Calculated properties

We ran PET-OMAD-S (machine-learned potential) on zinc-blende BP (space group F-43m) and found that its Hill shear modulus is 133.6 GPa, its Young's modulus (Voigt–Reuss–Hill average) is 313.4 GPa, its stiffness matrix element C11 is 300.2 GPa, its stiffness matrix element C12 is 89.26 GPa, its stiffness matrix element C44 is 156.6 GPa and its Poisson's ratio (Voigt–Reuss–Hill average) is 0.173. When BP (F-43m) is measured, the shear modulus is 157 GPa (polycrystal, derived from nanoindentation modulus and X-ray bulk modulus), the Young's modulus is 324 GPa, the C11 is 315 GPa (293 K), the C12 is 100 GPa (293 K), the C44 is 160 GPa (293 K) and the Poisson's ratio is 0.19.

When rock salt AgCl (space group Fm-3m) is calculated with PBEsol, the Hill shear modulus is 7.73 GPa, the Young's modulus (Voigt–Reuss–Hill average) is 22.19 GPa, the stiffness matrix element C11 is 77.86 GPa, the stiffness matrix element C12 is 46.68 GPa and the stiffness matrix element C44 is 4.63 GPa. When it is measured, the shear modulus is 8.03 GPa (isotropic average of measured elastic constants), the Young's modulus is 20 GPa, the C11 is 60.1 GPa (NaCl type, single crystal, 298 K), the C12 is 36.4 GPa (rock-salt, single crystal, 300 K) and the C44 is 6.25 GPa (NaCl structure, single crystal, 298 K).

When InGaAlP3 (space group P3m1) is calculated with PET-OMAD-S+D3(BJ) (machine-learned potential), the Hill shear modulus is 36.52 GPa, the Young's modulus (Voigt–Reuss–Hill average) is 94.92 GPa, the stiffness matrix element C11 is 133.4 GPa, the stiffness matrix element C12 is 53.62 GPa, the stiffness matrix element C13 is 45.82 GPa and the stiffness matrix element C33 is 153.3 GPa.

We ran PET-OMAD-S (machine-learned potential) on C54-TiSi2 (at p = 8 GPa) and found that its Hill shear modulus is 114.7 GPa, its Young's modulus (Voigt–Reuss–Hill average) is 282.1 GPa, its Poisson's ratio (Voigt–Reuss–Hill average) is 0.230, its polycrystalline longitudinal elastic wave velocity vl is 8.617 km/s, its shear sound speed (polycrystalline) is 5.104 km/s and its elastic-constant Debye temperature TD is 714.3 K. When TiSi2 (Fddd) is measured, the transverse speed of sound is 5.34 km/s (at room temperature, from the elastic constants, on a single crystal). When TiSi2 (Fddd) at ambient pressure is measured, the shear modulus is 115 GPa, the Young's modulus is 260 GPa, the Poisson's ratio is 0.24, the longitudinal speed of sound is 8.629 km/s (single crystal, Hill average of Nakamura's measured single-crystal elastic constants) and the Debye temperature is 727 K (single crystal, from elastic constants, Hill average of Nakamura's measured single-crystal elastic constants).